At the r2SCAN level, Ga5Al (Cmmm) shows an E_hull of 131 meV/atom, a cohesive energy Ec of 2.83 eV atom⁻¹, a density of states at the Fermi energy of 0.33 per eV per atom, a bare electronic specific heat coefficient γ of 4.68 mJ/(mol K²) and a calculated density of 5.98 g/cm^3. At the r2SCAN level, CaMn4Ge6 (I-42m) shows an E_hull of 211 meV/atom, a cohesive energy Ec of 3.56 eV atom⁻¹, a density of states at the Fermi energy of 0.33 per eV per atom, a bare electronic specific heat coefficient γ of 8.5 mJ/(mol K²) and a calculated density of 6.01 g/cm^3. According to r2SCAN, MgAg6Zn5 (Cmmm) has an E_hull of 16 meV/atom, a cohesive energy Ec of 2.25 eV atom⁻¹, a density of states at the Fermi energy of 0.23 per eV per atom, a bare electronic specific heat coefficient γ of 6.5 mJ/(mol K²) and a calculated density of 8.72 g/cm^3. According to r2SCAN, FeCo2Pt (I-4m2) has an E_hull of 71 meV/atom, a cohesive energy Ec of 5.09 eV atom⁻¹, a density of states at the Fermi energy of 0.70 per eV per atom, a bare electronic specific heat coefficient γ of 6.56 mJ/(mol K²), a calculated density of 12.35 g/cm^3 and a DFT+SOC formation energy of -0.134 eV atom⁻¹. At the r2SCAN level, UIr2Si2 (I4/mmm) shows an E_hull of 0.0 meV/atom, a cohesive energy Ec of 6.79 eV atom⁻¹, a density of states at the Fermi energy of 0.38 per eV per atom, a bare electronic specific heat coefficient γ of 4.45 mJ/(mol K²), a calculated density of 13.64 g/cm^3 and a DFT+SOC formation energy of -0.974 eV atom⁻¹. In the lab, UIr2Si2 (CaBe2Ge2 type, P4/nmm) shows a Sommerfeld coefficient of 105 mJ/(mol K²). At the r2SCAN level, Y2MgPt4Si3 (P-4m2) shows an E_hull of 31 meV/atom, a cohesive energy Ec of 5.79 eV atom⁻¹, a density of states at the Fermi energy of 0.43 per eV per atom, a bare electronic specific heat coefficient γ of 10.2 mJ/(mol K²), a calculated density of 10.01 g/cm^3 and a DFT+SOC formation energy of -1.110 eV atom⁻¹. At the r2SCAN level, Y2Mo2Si2C (C2/m) shows an E_hull of 0.0 meV/atom, a cohesive energy Ec of 5.87 eV atom⁻¹, a density of states at the Fermi energy of 0.24 per eV per atom, a bare electronic specific heat coefficient γ of 3.92 mJ/(mol K²) and a calculated density of 5.91 g/cm^3. At the r2SCAN level, Ag5BS4 (Pmmn) shows an E_hull of 26 meV/atom, a cohesive energy Ec of 3.44 eV atom⁻¹, a density of states at the Fermi energy of 0.013 per eV per atom, a bare electronic specific heat coefficient γ of 0.3 mJ/(mol K²) and a calculated density of 6.10 g/cm^3. According to r2SCAN, W3Mo4 (I4/mmm) has an E_hull of 6 meV/atom, a cohesive energy Ec of 6.63 eV atom⁻¹, a density of states at the Fermi energy of 0.52 per eV per atom, a bare electronic specific heat coefficient γ of 8.61 mJ/(mol K²), a calculated density of 14.07 g/cm^3 and a DFT+SOC formation energy of 0.008 eV atom⁻¹. According to r2SCAN, TaV2C (Cmcm) has an E_hull of 56 meV/atom, a cohesive energy Ec of 6.67 eV atom⁻¹, a density of states at the Fermi energy of 0.36 per eV per atom, a bare electronic specific heat coefficient γ of 3.40 mJ/(mol K²), a calculated density of 10.39 g/cm^3 and a DFT+SOC formation energy of -0.438 eV atom⁻¹. At the r2SCAN level, BaCaMgZn (F-43m) shows an E_hull of 107 meV/atom, a cohesive energy Ec of 1.89 eV atom⁻¹, a density of states at the Fermi energy of 0.80 per eV per atom, a bare electronic specific heat coefficient γ of 7.60 mJ/(mol K²) and a calculated density of 3.39 g/cm^3. According to r2SCAN, TiRhCu2 (I4/mmm) has an E_hull of 0.0 meV/atom, a cohesive energy Ec of 4.89 eV atom⁻¹, a density of states at the Fermi energy of 0.43 per eV per atom, a bare electronic specific heat coefficient γ of 4.04 mJ/(mol K²) and a calculated density of 8.89 g/cm^3. At the r2SCAN level, BaMgZn2Ga2 (P-3m1) shows an E_hull of 28 meV/atom, a cohesive energy Ec of 2.40 eV atom⁻¹, a density of states at the Fermi energy of 0.42 per eV per atom, a bare electronic specific heat coefficient γ of 5.94 mJ/(mol K²) and a calculated density of 5.40 g/cm^3. At the r2SCAN level, CaZr4Ru5 (P4/mmm) shows an E_hull of 31 meV/atom, a cohesive energy Ec of 6.18 eV atom⁻¹, a density of states at the Fermi energy of 0.33 per eV per atom, a bare electronic specific heat coefficient γ of 7.7 mJ/(mol K²) and a calculated density of 8.47 g/cm^3. At the r2SCAN level, LuCu4Al (Cmmm) shows an E_hull of 0.0 meV/atom, a cohesive energy Ec of 4.23 eV atom⁻¹, a density of states at the Fermi energy of 0.45 per eV per atom, a bare electronic specific heat coefficient γ of 6.36 mJ/(mol K²) and a calculated density of 8.63 g/cm^3. According to r2SCAN, Ti4ZnN2 (Cmcm) has an E_hull of 16 meV/atom, a cohesive energy Ec of 5.54 eV atom⁻¹, a density of states at the Fermi energy of 0.34 per eV per atom, a bare electronic specific heat coefficient γ of 5.67 mJ/(mol K²) and a calculated density of 5.51 g/cm^3. According to r2SCAN, CeCdSn2 (P4/mmm) has an E_hull of 0.0 meV/atom, a cohesive energy Ec of 3.42 eV atom⁻¹, a density of states at the Fermi energy of 0.65 per eV per atom, a bare electronic specific heat coefficient γ of 6.16 mJ/(mol K²), a calculated density of 7.88 g/cm^3 and a DFT+SOC formation energy of -0.526 eV atom⁻¹. According to r2SCAN, DyRh2Ge2 (I4/mmm) has an E_hull of 0.0 meV/atom, a density of states at the Fermi energy of 0.48 per eV per atom, a bare electronic specific heat coefficient γ of 5.65 mJ/(mol K²) and a calculated density of 9.85 g/cm^3. At the r2SCAN level, K5CdF8 (I-4) shows an E_hull of 43 meV/atom, a cohesive energy Ec of 3.50 eV atom⁻¹, a density of states at the Fermi energy of 0.77 per eV per atom, a bare electronic specific heat coefficient γ of 25.3 mJ/(mol K²) and a calculated density of 3.43 g/cm^3. According to r2SCAN, U3Fe2C5 (I4/mmm) has an E_hull of 43 meV/atom, a cohesive energy Ec of 6.54 eV atom⁻¹, a density of states at the Fermi energy of 0.90 per eV per atom, a bare electronic specific heat coefficient γ of 21.2 mJ/(mol K²), a calculated density of 11.82 g/cm^3 and a DFT+SOC formation energy of -0.215 eV atom⁻¹. According to r2SCAN, Ni2ZrIn (Pmma) has an E_hull of 40 meV/atom, a cohesive energy Ec of 4.75 eV atom⁻¹, a density of states at the Fermi energy of 0.48 per eV per atom, a bare electronic specific heat coefficient γ of 4.56 mJ/(mol K²) and a calculated density of 8.30 g/cm^3. At the r2SCAN+U+rVV10 level, Tl3Cu2Br2Cl5 (I4/mmm) shows an E_hull of 26 meV/atom, a density of states at the Fermi energy of 0.16 per eV per atom, a bare electronic specific heat coefficient γ of 4.4 mJ/(mol K²), a calculated density of 5.99 g/cm^3 and a DFT+SOC formation energy of -0.826 eV atom⁻¹. According to r2SCAN, D023 MgAg3 (I4/mmm) has an E_hull of 0.0 meV/atom, a cohesive energy Ec of 2.71 eV atom⁻¹, a density of states at the Fermi energy of 0.24 per eV per atom, a bare electronic specific heat coefficient γ of 2.24 mJ/(mol K²) and a calculated density of 8.29 g/cm^3. At the r2SCAN level, MnIn2Ti2S6 (C2/m) shows an E_hull of 100 meV/atom, a cohesive energy Ec of 4.30 eV atom⁻¹, a density of states at the Fermi energy of 0.07 per eV per atom, a bare electronic specific heat coefficient γ of 1.9 mJ/(mol K²) and a calculated density of 4.01 g/cm^3. According to r2SCAN, Li4Pt2AlGe (P-4m2) has an E_hull of 14 meV/atom, a cohesive energy Ec of 3.84 eV atom⁻¹, a density of states at the Fermi energy of 0.31 per eV per atom, a bare electronic specific heat coefficient γ of 5.92 mJ/(mol K²), a calculated density of 7.94 g/cm^3 and a DFT+SOC formation energy of -0.684 eV atom⁻¹. According to r2SCAN, MoFe4 (I4/m) has an E_hull of 77 meV/atom, a cohesive energy Ec of 4.78 eV atom⁻¹, a density of states at the Fermi energy of 0.51 per eV per atom, a bare electronic specific heat coefficient γ of 6.05 mJ/(mol K²) and a calculated density of 8.58 g/cm^3. According to r2SCAN, PtGe (P63/mmc) has an E_hull of 33 meV/atom, a cohesive energy Ec of 5.22 eV atom⁻¹, a density of states at the Fermi energy of 0.41 per eV per atom, a bare electronic specific heat coefficient γ of 1.92 mJ/(mol K²), a calculated density of 12.98 g/cm^3 and a DFT+SOC formation energy of -0.409 eV atom⁻¹. Experimentally, PtGe (Pnma) has a Sommerfeld coefficient of 1.39 mJ/(mol K²) (below 6 K, from the heat capacity, on a polycrystal) and a formation enthalpy of -91 kJ/mol (by direct synthesis calorimetry). According to r2SCAN, NiBiSb (Pmn2_1) has an E_hull of 83 meV/atom, a cohesive energy Ec of 3.25 eV atom⁻¹, a density of states at the Fermi energy of 0.46 per eV per atom, a bare electronic specific heat coefficient γ of 3.24 mJ/(mol K²), a calculated density of 9.57 g/cm^3 and a DFT+SOC formation energy of -0.059 eV atom⁻¹. According to r2SCAN, BaMo2(PO4)3 (R-3c) has an E_hull of 11 meV/atom, a cohesive energy Ec of 5.63 eV atom⁻¹, a density of states at the Fermi energy of 0.31 per eV per atom, a bare electronic specific heat coefficient γ of 13.3 mJ/(mol K²) and a calculated density of 3.99 g/cm^3. According to r2SCAN, LuBe13 (Fm-3c) has an E_hull of 0.0 meV/atom, a cohesive energy Ec of 4.03 eV atom⁻¹, a density of states at the Fermi energy of 0.17 per eV per atom, a bare electronic specific heat coefficient γ of 5.6 mJ/(mol K²) and a calculated density of 3.77 g/cm^3. As measured, it has a density of 3.681 g/cm³ (X-ray density). According to r2SCAN, Ti5Nb5P6 (Amm2) has an E_hull of 59 meV/atom, a cohesive energy Ec of 5.81 eV atom⁻¹, a density of states at the Fermi energy of 0.59 per eV per atom, a bare electronic specific heat coefficient γ of 22.2 mJ/(mol K²) and a calculated density of 6.26 g/cm^3. At the r2SCAN level, ZrNiAl2 (Pnma) shows an E_hull of 35 meV/atom, a cohesive energy Ec of 5.02 eV atom⁻¹, a density of states at the Fermi energy of 0.30 per eV per atom, a bare electronic specific heat coefficient γ of 2.88 mJ/(mol K²) and a calculated density of 5.39 g/cm^3.